When tetragonal Ni2IrGe (P4/mmm) is calculated with r2SCAN, the saturation magnetization is 0.21 T and the spin polarization ratio at the Fermi level is -9 %.
When F on O's site in BaBe2Si2O7 (Pmn21) (site 4b at 0.13 0.73 0.86) is calculated with HSE06, the (1+/1−) defect level above the top of the valence band is 5.85 eV and the (1+/1−) defect level below the bottom of the conduction band is 1.79 eV.
We ran r²SCAN+U on Ca2CrNbO6 (I4/m) and found that its computed bandgap energy is 2.32 eV.
We ran HSE12 on Lu3AuO6 (P-1) and found that its computed Eg^dir is 4.296 eV, its Voigt–Reuss–Hill shear modulus is 78.41 GPa, its Young's modulus E in the Hill approximation is 203.6 GPa, its isotropic Poisson ratio (VRH) is 0.298, its polycrystalline longitudinal sound velocity is 5.083 km/s and its transverse sound velocity vt of the polycrystalline aggregate is 2.726 km/s.
When monoclinic Ni4Cu2Si7 (C2/m) is calculated with r2SCAN (remark: metallic, and in good metals electrons carry most of the heat), the B/G ratio is 2.17, the longitudinal wave velocity is 6.94 km/s, the transverse speed of sound is 3.71 km/s, the mean sound velocity vm is 4.14 km/s, the θD is 524 K and the minimum lattice thermal conductivity is 1.4 W m-1 K-1.
We ran r2SCAN on orthorhombic YSc5Mg6 (Immm) and found that its C44 is 56.9 GPa, its C55 is 13.7 GPa and its C66 is 56.9 GPa.
We ran r2SCAN on orthorhombic ScZr2NiAg2Al3 (Amm2) and found that its PDOS(EF) of scandium 3d orbitals per eV per atom of Sc is 1.08, its PDOS(EF) of zirconium 4d orbitals per eV per atom of Zr is 1.53, its PDOS(EF) of nickel 3d orbitals per eV per atom of Ni is 0.33, its PDOS(EF) of silver 4d orbitals per eV per atom of Ag is 0.11 and its PDOS(EF) of aluminum 3p orbitals per eV per atom of Al is 0.34.
When periclase (magnesia) (+1.5% uniaxial strain along [111]) is calculated with HSE06, the computed Eg^dir is 6.401 eV, the E(ε) − E(0) is 2.409 meV per atom and the tension-positive uniaxial stress is 5.385 GPa. As measured, unstrained MgO (Fm-3m) has a band gap of 7.77 eV.
When tetragonal NbMnNi2 (P4/mmm) is calculated with r2SCAN, the net magnetic moment μ is 0.47 μB per atom.
When orthorhombic CaCo6Ga6 (Immm) is calculated with r²SCAN+SOC, the m_orb(Ca) for M ∥ b is -0.001 μ_B and the local orbital moment on Ca for spin quantisation along the c axis is -0.003 μ_B.
When C10H4F4O2 (P-1) is calculated with r²SCAN+rVV10, the average volume per atom is 11.1 Å3/atom.
When tetragonal Sr2CuAu3Sn4 (P-4m2) is calculated with r2SCAN, the principal EFG component Vzz at the Sr site is 2.13 ×10²¹ V/m², the quadrupole asymmetry parameter for strontium is 0.01, the Sr quadrupolar coupling constant CQ (absolute value) is 15.7 MHz, the highest zero-field quadrupole resonance frequency of the Sr nuclei is 2.62 MHz, the principal EFG component Vzz at the Cu site is -1.05 ×10²¹ V/m² and the quadrupole asymmetry parameter for copper is 0.00.
We ran HSE06 on AlB2-type manganese diboride and found that its formation energy from the elements is -0.21 eV atom⁻¹. Experimentally, it has a formation enthalpy of -94.14 kJ/mol (298 K).
We ran r2SCAN on rhombohedral Zn2CdTeO6 (R3) (remark: doubtful) and found that its hole eff. mass (directional harmonic avg.) is 1.969 m_0.
We ran OFR2 on Cr3Si (Pm-3n) and found that its Cr spin moment is 0.00 μ_B.
When orthorhombic CaRhIn4 (Pmma) is calculated with HSE06+SOC, the 300 K intrinsic carrier concentration is 3.5e+21 cm⁻³, the 600 K intrinsic carrier concentration is 3.5e+21 cm⁻³ and the 900 K intrinsic carrier concentration is 3.5e+21 cm⁻³.
We ran r²SCAN shifted to the HSE06 gap on rhombohedral LiBi2InO6 (R3) and found that its computed E_onset − Eg is 0.29 eV, its direct optical absorption onset E_onset at 10 μm⁻¹ is 2.27 eV, its direct absorption coefficient at 589 nm is 0.00 per μm and its ideal solar cell efficiency η (thickness L = 0.5 μm, direct absorption) is 14.7 %.
We ran r2SCAN on trigonal zinc(II) sulfide (ZnS) (P3m1) and found that its C11 is 129 GPa, its C12 is 59.9 GPa, its C13 is 45.1 GPa, its C33 is 147 GPa, its C44 is 30.6 GPa and its C14 is 0.0 GPa.
We ran LDA on Zr2NbAu (P4/mmm) and found that its lowest q = 0 optical phonon frequency ν_opt (minus sign if imaginary) is 108.5 cm⁻¹.
We ran PBEsol on hexagonal NbVP (P-62m) (remark: doubtful) and found that its phonon-limited basal-plane resistivity at 300 K is 86.13 micro-ohm cm, its c-axis resistivity due to electron-phonon scattering at 300 K is 58.73 micro-ohm cm, its λ is 0.222 and its electron mean free path at 300 K is 4.744 nm.
When trigonal SrMgZn2Al2 (P-3m1) is calculated with PBEsol+D3(BJ), the DOS near EF (about ±0.2 eV) is 0.386 states/eV per atom.
We ran r²SCAN+rVV10 on the (10-13) surface of CaAg2Te2 (P-3m1) (remark: perhaps lowered by a distortion) and found that its surface energy γ is 0.48 J/m^2.
We ran r2SCAN on Mg3AgAu2 (P-3m1) and found that its Fermi-level density of states is 0.26 per eV per atom.
When tetradymite (Bi14Te13S8) is calculated with r²SCAN+rVV10, the C11 is 77.3 GPa, the C12 is 20.7 GPa, the C13 is 16.9 GPa, the C33 is 30.5 GPa, the C44 is 14.5 GPa and the C14 is -4.3 GPa.
We ran r2SCAN on Ba2NbO(PO4)2F (P21) and found that its 2p-projected electron count per O site in the occupied bands is 5.0, its centroid of the occupied O 2p PDOS (E_VBM = 0) is -2.35 eV, its 2p-projected electron count per F site in the occupied bands is 5.7 and its centroid of the occupied F 2p PDOS (E_VBM = 0) is -2.72 eV.
We ran r2SCAN on CaCdGe (P-62m) and found that its PDOS(EF) of calcium 3d orbitals per eV per atom of Ca is 0.026, its PDOS(EF) of cadmium 4d orbitals per eV per atom of Cd is 0.002, its PDOS(EF) of germanium 4s orbitals per eV per atom of Ge is 0.007 and its PDOS(EF) of germanium 4p orbitals per eV per atom of Ge is 0.055.
We ran LAK on Fe2SnSi3 (I4mm) (remark: doubtful: it includes the strain energy of another functional's geometry) and found that its energy of mixing ΔE_mix (reference states: FeSi2 and FeSn2, both in space group P4/mmm) is 159.4 meV per atom.
When YSc2Rh9 (R-3m) is calculated with r2SCAN, the ρλ figure of merit along the worst transport axis is 13.1 ×10⁻¹⁶ Ω m².
When Li2CdGeO4 (Pmn21) is calculated with r2SCAN, the volume V at T = 300 K is 11.80 Å3/atom, the theoretical density at a temperature of 300 K is 4.62 g/cm^3 and the bulk modulus without zero-point or thermal effects is 78 GPa. Experimentally, it has a volume of 11.65 Å³/atom (diffraction).
We ran r2SCAN on the (1 1 -4) monoclinic Sc3MgIn2 surface (C2/m) (Sc3MgIn2 termination above Sc3MgIn2) and found that its tensile surface stress τ averaged over in-plane directions is 0.9 N/m.
When C40 chromium disilicide (+0.5% uniaxial strain along [0001]) is calculated with PBEsol, the computed Eg^dir is 0.539 eV. Experimentally, unstrained CrSi2 (P6222) has a smallest direct gap of 0.67 eV (optical absorption).
We ran r2SCAN on Yb2Cu4As3 (P-62m) and found that its average volume per atom is 16.9 Å3/atom. As measured, Yb2Cu4As3 (P-62m) has a volume of 17.08 Å³/atom (diffraction).